{"formula": "CH9N9 (P-1, Z = 2, 193 K, diffraction)", "source": "measured", "unit cell volume": "334.5 Å³, or 8.80 Å³ per atom"}
{"formula": "LaYbO3 (Pnma, Z = 4, powder, diffraction)", "source": "measured", "unit cell volume": "297.2 Å³, or 14.86 Å³ per atom"}
{"formula": "TaS2 (1T, P-3m1, Z = 1, subcell of a superstructure)", "source": "measured", "unit cell volume": "57.83 Å³, or 19.28 Å³ per atom"}
{"formula": "YbMn2Sb2 (P-3m1, Z = 1, 300 K, powder XRD)", "source": "measured", "unit cell volume": "131.9 Å³, or 26.37 Å³ per atom"}
{"formula": "Ce2Ni21B6 (Fm-3m, 116 atoms per cell, diffraction)", "source": "measured", "unit cell volume": "1218 Å³, or 10.50 Å³ per atom"}
{"formula": "YMg (Pm-3m, 2 atoms per cell, diffraction)", "source": "measured", "unit cell volume": "54.4 Å³, or 27.20 Å³ per atom"}
{"formula": "Ho4Ga12Fe (Im-3m, Z = 2, 298 K, diffraction)", "source": "measured", "unit cell volume": "615.9 Å³, or 18.11 Å³ per atom"}
{"formula": "Al18Mg3Mn2 (cubic, Fd-3m, Z = 8)", "source": "measured", "unit cell volume": "3067 Å³, or 16.67 Å³ per atom"}
{"formula": "LaSn3 (Pm-3m, Z = 1, quoted from Gambino et al.)", "source": "measured", "unit cell volume": "108.8 Å³, or 27.20 Å³ per atom"}
{"formula": "La(FeAs)2 (I4/mmm, 10 atoms per cell, polycrystal, 295 K, powder X-ray diffraction)", "source": "measured", "unit cell volume": "181.9 Å³, or 18.19 Å³ per atom"}
{"formula": "K2ZrGe3O10 (P212121, Z = 4, diffraction)", "source": "measured", "unit cell volume": "1053 Å³, or 16.46 Å³ per atom"}
{"formula": "K2NiF4 (K2NiF4 type, I4/mmm, 14 atoms per cell, 298 K)", "source": "measured", "unit cell volume": "209.8 Å³, or 14.99 Å³ per atom"}
{"formula": "Zr2TlN (MAX phase, P63/mmc, Z = 2)", "source": "measured", "unit cell volume": "138.7 Å³, or 17.34 Å³ per atom"}
{"formula": "V2Zn2H8C2N2O7 (P21, Z = 2, 296 K, diffraction)", "source": "measured", "unit cell volume": "463.6 Å³, or 10.08 Å³ per atom"}
{"formula": "C10H20CaN2O8S2 (P-1, Z = 1, 293 K, diffraction)", "source": "measured", "unit cell volume": "409.3 Å³, or 9.52 Å³ per atom"}
{"formula": "Ba2NaReO6 (Fm-3m, 40 atoms per cell, single crystal, single-crystal diffraction)", "source": "measured", "unit cell volume": "571.3 Å³, or 14.28 Å³ per atom"}
{"formula": "CsBi3Se5 (Pnma, Z = 4, 293 K, diffraction)", "source": "measured", "unit cell volume": "1183 Å³, or 32.86 Å³ per atom"}
{"formula": "LuHg3 (P63/mmc, Z = 2, powder X-ray diffraction)", "source": "measured", "unit cell volume": "175.5 Å³, or 21.94 Å³ per atom"}
{"formula": "AgH6C4N3 (I-42d, 112 atoms per cell, 291 K, diffraction)", "source": "measured", "unit cell volume": "1160 Å³, or 10.36 Å³ per atom"}
{"formula": "U2CuAs2H24O24 (P4/nnc, Z = 2, diffraction)", "source": "measured", "unit cell volume": "1075 Å³, or 10.14 Å³ per atom"}
{"formula": "CdSnP2 (chalcopyrite, I-42d, 16 atoms per cell)", "source": "measured", "unit cell volume": "401 Å³, or 25.06 Å³ per atom"}
{"formula": "Ag3AsS3 (proustite, R3c, hexagonal axes, 42 atoms per cell)", "source": "measured", "unit cell volume": "864.9 Å³, or 20.59 Å³ per atom"}
{"formula": "CdSb2O6 (PbSb2O6 type, P-31m, Z = 1)", "source": "measured", "unit cell volume": "114.1 Å³, or 12.68 Å³ per atom"}
{"formula": "MgAg (Pm-3m, Z = 1, 295 K)", "source": "measured", "unit cell volume": "36.38 Å³, or 18.19 Å³ per atom"}